Simulation summary

Q: What does DFT-PBEsol give for CaMgS₂ (No. 166)?
A: The lowest optical-branch frequency at the BZ center (negative for an imaginary mode) is 175.1 cm-1, the linear CTE α_avg (300 K) is 14.24 10⁻⁶/K, the CTE perpendicular to c at 300 K is 14.41 10⁻⁶/K, the linear expansion coefficient α_∥c at 300 K is 13.90 10⁻⁶/K, the Grüneisen γ(300 K) is 1.553 and the isobaric heat capacity at 300 K is 92.92 J/(mol K).

Task: estimate the r2SCAN+U+rVV10 result for Ni(H₂PO₄)₂·2H₂O (No. 14).
Answer: C_v(50 K) 40 J/(mol K), C_v(100 K) 99 J/(mol K), C_v(200 K) 189 J/(mol K), C_v(298 K) 254 J/(mol K), C_v(600 K) 370 J/(mol K) and C_v(1000 K) 435 J/(mol K)

Task: estimate the DFT-r2SCAN result for Y7Au2S2 (Imm2).
Answer: formation energy relative to the convex hull 97 meV atom⁻¹, cohesive energy 4.91 eV/atom, electronic DOS g(E_F) 0.51 per eV per atom, γ_band 13.2 mJ/(mol K²), D_calc 6.46 g/cm³ and ΔH_f (incl. SOC) -1.144 eV/atom

Task: estimate the DFT-r2SCAN result for MoNiIr (No. 11).
Answer: formation energy relative to the convex hull 17 meV atom⁻¹, cohesive energy 6.02 eV/atom, electronic DOS g(E_F) 0.74 per eV per atom, γ_band 5.28 mJ/(mol K²), D_calc 14.34 g/cm³ and ΔH_f (incl. SOC) -0.216 eV/atom

Task: estimate the DFT-r2SCAN result for Fe4Ni5 (Immm).
Answer: formation energy relative to the convex hull 88 meV atom⁻¹, cohesive energy 4.68 eV/atom, electronic DOS g(E_F) 0.68 per eV per atom, γ_band 14.40 mJ/(mol K²) and D_calc 8.49 g/cm³

Q: What does r2SCAN+rVV10 give for LiMn₃Se₂S₄ (No. 164)?
A: The formation energy relative to the convex hull is 28 meV atom⁻¹, the cohesive energy is 3.86 eV/atom, the electronic DOS g(E_F) is 0.33 per eV per atom, the γ_band is 7.7 mJ/(mol K²) and the D_calc is 4.22 g/cm³.

Task: estimate the DFT-r2SCAN result for U2O2Cl5 (Cmmm).
Answer: formation energy relative to the convex hull 11 meV atom⁻¹, cohesive energy 5.15 eV/atom, electronic DOS g(E_F) 0.41 per eV per atom, γ_band 8.73 mJ/(mol K²), D_calc 4.68 g/cm³ and ΔH_f (incl. SOC) -2.606 eV/atom
As measured, U2O2Cl5 (phase not stated) has a formation enthalpy of -2197.4 kJ/mol (single crystal, 298 K).

Q: What does r2SCAN+rVV10 give for Ba5Te4Se (Immm)?
A: The entropy of lattice vibrations at 50 K is 98 J/(mol K), the entropy of lattice vibrations at 100 K is 231 J/(mol K), the entropy of lattice vibrations at 200 K is 392 J/(mol K), the entropy of lattice vibrations at 298 K is 490 J/(mol K), the entropy of lattice vibrations at 600 K is 663 J/(mol K) and the entropy of lattice vibrations at 1000 K is 790 J/(mol K).

Task: estimate the PBEsol+DMFT result for Cr₃Fe₅ (No. 65) (-1% biaxial strain parallel to (001)).
Answer: electronic heat capacity coefficient 51.720 mJ/(mol K²)

Task: estimate the r2SCAN+rVV10 result for PtO₂N₂ (No. 166).
Answer: entropy of lattice vibrations at 50 K 14.0 J/(mol K), entropy of lattice vibrations at 100 K 41.0 J/(mol K), entropy of lattice vibrations at 200 K 84.5 J/(mol K), entropy of lattice vibrations at 298 K 118.0 J/(mol K), entropy of lattice vibrations at 600 K 189.5 J/(mol K) and entropy of lattice vibrations at 1000 K 247.5 J/(mol K)

Task: estimate the PBEsol+DMFT result for PtTiGa (No. 194).
Answer: electronic heat capacity coefficient 8.757 mJ/(mol K²)

Q: What does DFT-r2SCAN give for La8Ge5Se (I-4)?
A: The formation energy relative to the convex hull is 27 meV atom⁻¹, the cohesive energy is 4.93 eV/atom, the electronic DOS g(E_F) is 0.72 per eV per atom, the γ_band is 23.7 mJ/(mol K²) and the D_calc is 6.31 g/cm³.

Q: What does DFT (LDA) give for RuTe₂ (No. 205)?
A: The lowest optical-branch frequency at the BZ center (negative for an imaginary mode) is 102.2 cm-1, the linear CTE α_avg (300 K) is 6.647 10⁻⁶/K, the Grüneisen γ(300 K) is 1.511, the isobaric heat capacity at 300 K is 71.31 J/(mol K) and the standard entropy at 298.15 K is 95.88 J/(mol K).
Experimentally, it has a heat capacity of 72.42 J/(mol K) (powder, 298.15 K, adiabatic calorimetry) and a standard entropy of 94.95 J/(mol K) (powder, 298.15 K, adiabatic calorimetry).

Task: estimate the r2SCAN+rVV10 result for ScGeSe3 (Cmc21).
Answer: formation energy relative to the convex hull 99 meV atom⁻¹, cohesive energy 4.30 eV/atom, electronic DOS g(E_F) 0.22 per eV per atom, γ_band 2.65 mJ/(mol K²) and D_calc 4.92 g/cm³

Q: What does DFT-r2SCAN give for Eu₂(CN₂)Cl₂ (No. 12)?
A: The C_v(50 K) is 46.9 J/(mol K), the C_v(100 K) is 93.1 J/(mol K), the C_v(200 K) is 128.1 J/(mol K), the C_v(298 K) is 142.1 J/(mol K), the C_v(600 K) is 158.2 J/(mol K) and the C_v(1000 K) is 166.6 J/(mol K).

Q: What does DFT-r2SCAN give for Ca₃LaAg₂ (No. 26)?
A: The formation energy relative to the convex hull is 47 meV atom⁻¹, the cohesive energy is 2.83 eV/atom, the electronic DOS g(E_F) is 1.02 per eV per atom, the γ_band is 14.46 mJ/(mol K²) and the D_calc is 4.28 g/cm³.

Q: What does DFT-r2SCAN give for Ti₃Fe₅ (No. 123)?
A: The formation energy relative to the convex hull is 76 meV atom⁻¹, the cohesive energy is 4.82 eV/atom, the electronic DOS g(E_F) is 0.76 per eV per atom, the γ_band is 14.40 mJ/(mol K²) and the D_calc is 6.67 g/cm³.

Task: estimate the r2SCAN+rVV10 result for C₄H₁₀CdCl₄F₆N₂ (No. 15).
Answer: C_v(50 K) 119 J/(mol K), C_v(100 K) 200 J/(mol K), C_v(200 K) 284 J/(mol K), C_v(298 K) 338 J/(mol K), C_v(600 K) 462 J/(mol K) and C_v(1000 K) 548 J/(mol K)

Task: estimate the PET-OMAD-S (machine-learned potential) result for TaB₄ (No. 194).
Answer: lowest optical-branch frequency at the BZ center (negative for an imaginary mode) 78.50 cm-1, linear CTE α_avg (300 K) 5.732 10⁻⁶/K, Grüneisen γ(300 K) 1.327, isobaric heat capacity at 300 K 78.10 J/(mol K) and standard entropy at 298.15 K 63.25 J/(mol K)

Q: What does DFT-r2SCAN give for YbCdSn (No. 189)?
A: The formation energy relative to the convex hull is 0.0 meV atom⁻¹, the cohesive energy is 2.69 eV/atom, the electronic DOS g(E_F) is 0.17 per eV per atom, the γ_band is 1.23 mJ/(mol K²), the D_calc is 8.70 g/cm³ and the ΔH_f (incl. SOC) is -0.563 eV/atom.
Experimentally, it has a Sommerfeld coefficient of 27.99 mJ/(mol K²) (from 4 to 7 K, from the heat capacity, on single crystals).

Task: estimate the DFT-r2SCAN result for Nb₃SnB₂ (No. 194).
Answer: formation energy relative to the convex hull 60 meV atom⁻¹, cohesive energy 6.39 eV/atom, electronic DOS g(E_F) 0.29 per eV per atom, γ_band 4.14 mJ/(mol K²), D_calc 7.72 g/cm³ and ΔH_f (incl. SOC) -0.564 eV/atom

Q: What does r2SCAN+rVV10 give for a-Si₀.₇₆B₀.₂₄OxNy (N/(N+O) = 0.62) (remark: a learned potential made the glass)?
A: The vibrational entropy at 300 K is 1.27 k_B per atom and the zero-point energy per atom is 116 meV atom⁻¹.

Task: estimate the PBEsol, harmonic result for ScGaN2 (Pna21).
Answer: PBEsol first phonon gap edge ratio (upper/lower, 1 if gapless) 1.18, PBEsol zero-point energy 71.5 meV atom⁻¹, PBEsol vibrational entropy S_vib at 298 K 70.0 J/(mol K) and ρc_v (PBEsol, harmonic, 298 K) 2.42 MJ/(m³·K)

Task: estimate the DFT-r2SCAN result for Mg3Pd5Ag (P63/mcm).
Answer: formation energy relative to the convex hull 46 meV atom⁻¹, cohesive energy 3.68 eV/atom, electronic DOS g(E_F) 0.33 per eV per atom, γ_band 7.02 mJ/(mol K²) and D_calc 8.37 g/cm³

Task: estimate the DFT-r2SCAN result for PtCuAg₂ (No. 160).
Answer: formation energy relative to the convex hull 68 meV atom⁻¹, cohesive energy 3.85 eV/atom, electronic DOS g(E_F) 0.33 per eV per atom, γ_band 3.12 mJ/(mol K²), D_calc 12.88 g/cm³ and ΔH_f (incl. SOC) -0.017 eV/atom

Task: estimate the r2SCAN+rVV10 result for a-Zn₀.₄₆In₀.₂₆Sn₀.₁₅Ga₀.₁₃O₁.₃₄₅ (remark: a learned potential made the glass).
Answer: vibrational entropy at 300 K 2.63 k_B per atom and zero-point energy per atom 61.8 meV atom⁻¹

Task: estimate the DFT-r2SCAN result for BaPd₃Al₅ (No. 63).
Answer: formation energy relative to the convex hull 22 meV atom⁻¹, cohesive energy 4.30 eV/atom, electronic DOS g(E_F) 0.41 per eV per atom, γ_band 8.73 mJ/(mol K²) and D_calc 5.62 g/cm³

Q: What does r2SCAN+rVV10 give for Sn3Te4 (R-3m)?
A: The C_v(50 K) is 104.3 J/(mol K), the C_v(100 K) is 150.5 J/(mol K), the C_v(200 K) is 168.0 J/(mol K), the C_v(298 K) is 171.5 J/(mol K), the C_v(600 K) is 173.6 J/(mol K) and the C_v(1000 K) is 174.3 J/(mol K).

Q: What does PBEsol+DMFT give for CaMgCo₂Si₂ (No. 164)?
A: The electronic heat capacity coefficient is 17.832 mJ/(mol K²).

Q: What does r2SCAN+rVV10 give for Bi₃InTe₆ (No. 160)?
A: The entropy of lattice vibrations at 50 K is 110 J/(mol K), the entropy of lattice vibrations at 100 K is 242 J/(mol K), the entropy of lattice vibrations at 200 K is 403 J/(mol K), the entropy of lattice vibrations at 298 K is 500 J/(mol K), the entropy of lattice vibrations at 600 K is 673 J/(mol K) and the entropy of lattice vibrations at 1000 K is 800 J/(mol K).

Q: What does DFT-r2SCAN give for Ba₆RhPd (No. 163)?
A: The formation energy relative to the convex hull is 20 meV atom⁻¹, the cohesive energy is 2.99 eV/atom, the electronic DOS g(E_F) is 0.66 per eV per atom, the γ_band is 12.32 mJ/(mol K²) and the D_calc is 4.40 g/cm³.

Task: estimate the PBEsol+DMFT result for ZrTiSi (No. 139).
Answer: electronic heat capacity coefficient 8.244 mJ/(mol K²)